Computed values

- Li2MgSi [No. 215], Al incorporated on the Si sublattice: HSE06 hybrid DFT transition level above valence band (0/-1) 0.00 eV, transition level below conduction band (0/-1) 0.49 eV
- Nb2InC [No. 160]: r2SCAN meta-GGA bulk modulus 169 GPa
- MnPdSi [No. 62]: r2SCAN meta-GGA shear modulus 57 GPa
- Hf3TiZn8 [P3m1]: r2SCAN meta-GGA log moment slope with log volume 0.32, hydrostatic bulk modulus 121 GPa
- MgMo4Ir5 [No. 123]: r2SCAN meta-GGA absorption of a small sphere in water (400 to 700 nm) 8.6 μm²/μm³, absorption of a small sphere in water (700 to 1350 nm) 3.4 μm²/μm³
- CaNb2O4 [No. 57], holes: HSE06 + spin-orbit coupling Seebeck coefficient at 600 K (doping 1e+18 per cm³) 534 μV/K, Seebeck coefficient at 600 K (doping 1e+19 per cm³) 338 μV/K, Seebeck coefficient at 600 K (doping 1e+20 per cm³) 157 μV/K, Seebeck coefficient at 600 K (doping 1e+21 per cm³) 48 μV/K
- MoNi3 [No. 47]: HSE06 hybrid DFT volume 11.6 Å³/atom; vs lab value: MoNi3 (Pmmn): volume 11.90 Å³/atom (diffraction)
- Ca2Rh3ZnAs4 [No. 115]: r2SCAN meta-GGA states at the Fermi level per eV per atom of its element (Ca 3d) 0.27, states at the Fermi level per eV per atom of its element (Rh 4d) 0.78, states at the Fermi level per eV per atom of its element (Zn 3d) 0.014, states at the Fermi level per eV per atom of its element (As 4s) 0.087, states at the Fermi level per eV per atom of its element (As 4p) 0.36
- CmTlPo2 [No. 166]: r2SCAN+rVV10 energy of formation -0.91 eV/atom
- Ag2CdSiTe4 [No. 121], Ag-on-Cd antisite defect, in the growth regime where the defect forms most readily: r2SCAN+rVV10 with HSE06 band edges formation energy with Fermi level in mid gap -0.04 eV
- LiO2 [No. 61]: r2SCAN meta-GGA hole mass (along b) 1.6 m_e, hole mass (along a) 2.1 m_e
- B1 BaO: r2SCAN meta-GGA theoretical Kane energy of the transition across the least direct gap 0.00 eV